Values from experiment

When H4C3N2 (Pna21, Z = 8, 100 K, diffraction) is measured, the volume of the unit cell is 608.1 Å³, or 8.45 Å³ per atom.

When NaH4C3N3O4 (P-1, Z = 2, 296 K, diffraction) is measured, the volume of the unit cell is 299.1 Å³, or 9.97 Å³ per atom.

Researchers measured KMnF3 (Pm-3m, Z = 1, 298 K, diffraction) and found that its volume of the unit cell is 73.52 Å³, or 14.70 Å³ per atom.

Researchers measured Mg2SiO4 (Pnma, Z = 4, diffraction) and found that its volume of the unit cell is 290.4 Å³, or 10.37 Å³ per atom.

When GdSn3 (Pm-3m, Z = 1, experimental value quoted from Iandelli and Palenzona) is measured, the volume of the unit cell is 102.4 Å³, or 25.59 Å³ per atom.

When SiH14C4N2F6 (P-1, 27 atoms per cell, 296 K, diffraction) is measured, the volume of the unit cell is 231.8 Å³, or 8.58 Å³ per atom.

Researchers measured UN (face-centred cubic, Fm-3m, 8 atoms per cell) and found that its volume of the unit cell is 116.9 Å³, or 14.61 Å³ per atom.

Researchers measured LaErO3 (Pnma, Z = 4, powder, diffraction) and found that its volume of the unit cell is 301.8 Å³, or 15.09 Å³ per atom.